DFT results

With DFT-HSE06, we obtain for PuRaF$_{6}$ (R$\bar{3}$m, No. 166) a theoretical minimum vertical gap between the valence and conduction bands of 3.97 eV.

Calculations on Ac$_{2}$SrS$_{4}$ (I$\bar{4}$2d, No. 122) with DFT-HSE06 yield a theoretical minimum vertical gap between the valence and conduction bands of 3.44 eV, a theoretical E$_{g}$ (with SOC) of 3.32 eV and a theoretical SOC-corrected minimum direct gap of 3.32 eV.

Calculations on RuCoLa$_{2}$O$_{8}$ (P$\bar{1}$, No. 2) with r2SCAN+U yield a theoretical minimum vertical gap between the valence and conduction bands of 0.48 eV.

Calculations on Ga$_{3}$Sr$_{3}$Ge$_{2}$SbO$_{14}$ (P321, No. 150) with DFT-HSE06 yield a theoretical minimum vertical gap between the valence and conduction bands of 5.18 eV, a theoretical E$_{g}$ (with SOC) of 5.05 eV, a ρ$_{calc}$ of 5.10 g cm⁻³ and an energy relative to the most stable decomposition products of -26 meV/atom.

With DFT-HSE06, we obtain for orthorhombic CoLa$_{2}$O$_{4}$ (Cmce, No. 64) a theoretical minimum vertical gap between the valence and conduction bands of 3.31 eV.

Calculations on CsBrO$_{3}$ (R3m, No. 160) with DFT-HSE06 yield a theoretical minimum vertical gap between the valence and conduction bands of 5.63 eV and a theoretical E$_{g}$ (with SOC) of 5.55 eV.

Calculations on Cd$_{4}$As$_{2}$Br$_{3}$ (Pa$\bar{3}$, No. 205) with HSE06+D3 yield a theoretical minimum vertical gap between the valence and conduction bands of 1.90 eV.

Calculations on ZrMgNd$_{2}$O$_{6}$ (P2$_{1}$/c, No. 14) with DFT-HSE06 (remark: 4f levels left out) yield a theoretical minimum vertical gap between the valence and conduction bands of 6.00 eV and a theoretical E$_{g}$ (with SOC) of 5.89 eV.

Calculations on YSAG (Al$_{3}$Sc$_{2}$Y$_{3}$O$_{12}$) (with r2SCAN cell and atomic positions) with PBE0 yield a theoretical minimum vertical gap between the valence and conduction bands of 6.86 eV. Experiment gives it a band gap of 6.0 eV (garnet, 298 K).

With DFT-HSE06, we obtain for N$_{2}$H$_{6}$Cl$_{2}$ (Pa$\bar{3}$, No. 205) a theoretical minimum vertical gap between the valence and conduction bands of 6.92 eV and a theoretical E$_{g}$ (with SOC) of 6.88 eV.

With DFT-HSE06, we obtain for SrNb2O6 (P21/c) a theoretical minimum vertical gap between the valence and conduction bands of 4.61 eV, a theoretical E$_{g}$ (with SOC) of 4.61 eV, a ρ$_{calc}$ of 5.16 g cm⁻³ and an energy relative to the most stable decomposition products of -33 meV/atom. As measured, it has a band gap of 4.18 eV (powder, UV-vis diffuse reflectance absorption edge) and a density of 5.174 g/cm³ (from XRD lattice parameters).

With DFT-HSE06, we obtain for BiCeCl$_{6}$ (C2/m, No. 12) a theoretical minimum vertical gap between the valence and conduction bands of 4.27 eV.

Calculations on OsNa$_{3}$Br$_{8}$ (C222, No. 21) with DFT-HSE06 yield a theoretical minimum vertical gap between the valence and conduction bands of 0.34 eV.

Calculations on LiY3Si2O8F2 (C2/c) with DFT-HSE06 yield a theoretical minimum vertical gap between the valence and conduction bands of 7.28 eV and a theoretical E$_{g}$ (with SOC) of 7.15 eV.

Calculations on AlIrTaLi (F$\bar{4}$3m, No. 216) with DFT-HSE06 yield a theoretical minimum vertical gap between the valence and conduction bands of 2.06 eV.

With GW (G0W0 from r2SCAN), we obtain for Al$_{2}$SiTe (I$\bar{4}$2d, No. 122) a theoretical minimum vertical gap between the valence and conduction bands of 1.82 eV, a Z factor at the valence band edge of 0.76, a QP renormalization factor Z$_{CBM}$ of 0.78, a theoretical E$_{g}$ (with SOC) of 1.71 eV and a theoretical SOC-corrected minimum direct gap of 1.71 eV.